Computed values

r²SCAN+rVV10, at 300 K with vibrations predicts that Cu1 Li2 P1 (F-43m) has a vibrationally corrected r²SCAN volume at 300 K of 12.08 Å3/atom. As measured, Cu1 Li2 P1 (P-3m1) has a volume of 13.68 Å³/atom (diffraction).
HSE06 predicts that the (0001) surface plane of indium monotelluride (InTe) (P63/mmc) (terminated by Te over In, from the bulk band edges) has a valence band maximum below the vacuum level of 5.0 eV.
r2SCAN gives Ni3 Sc8 (C2/m) a C11 of 122 GPa, a C12 of 49.0 GPa, a C13 of 58.2 GPa, a C22 of 134 GPa, a C23 of 54.0 GPa and a C33 of 124 GPa.
r2SCAN gives As5 Zn6 (R-3c) an electric field gradient V_zz at Zn of -4.06 ×10²¹ V/m², a η_Q(Zn) of 0.18, an absolute value of eQV_zz/h at the zinc nucleus of 12.0 MHz and a highest pure quadrupole resonance frequency of zinc of 3.57 MHz.
r2SCAN gives La1 Si1 Zn1 (I-4m2) an unscreened plasma frequency of 2.94 eV, a root-mean-square Fermi velocity of 4.10 ×10⁵ m/s, a figure of merit ρ_0λ of 24.7 ×10⁻¹⁶ Ω m², a ħω_p,min of 2.89 eV, a maximum plasma frequency of 3.05 eV and a ρλ along the most favorable axis of 23.3 ×10⁻¹⁶ Ω m².
r2SCAN gives NASICON-type Na4Zr2Ge3O12 an absolute value of eQV_zz/h at the germanium nucleus of 12.3 MHz and a highest pure quadrupole resonance frequency of germanium of 1.98 MHz.
r2SCAN gives Mo3 Ti5 (Pmm2) a density of states at the Fermi energy of 1.42 per eV per atom.
r2SCAN predicts that Ba4 O1 Sn2 (P21/m) has a formation energy from the elements of -1.3 eV/atom.
r²SCAN+rVV10 gives NbNiTeSe (Pmna) an absolute value of eQV_zz/h at the niobium nucleus of 56.9 MHz, a highest pure quadrupole resonance frequency of niobium of 9.40 MHz, an electric field gradient V_zz at Te of 21.8 ×10²¹ V/m², a η_Q(Te) of 0.37, an electric field gradient V_zz at Se of 14.2 ×10²¹ V/m² and a η_Q(Se) of 0.28.
r²SCAN shifted to the HSE06 gap predicts that O7 S3 Si2 Tm4 (I41/amd) has a RI at 589 nm (polarization ⊥ c) of 2.22 and a refractive index along the c axis at 589 nm of 2.23.
r2SCAN gives a substitutional Sb impurity at the Ge site (site 2 of 6) in Ge6 Si1 Sn3 (Cm) (1 of 18 replaced) a substitution energy E_sub of 0.7 eV.
HSE06 gives Bi5 O12 Ti2 (C2/m) a calculated minimum direct band gap of 1.06 eV.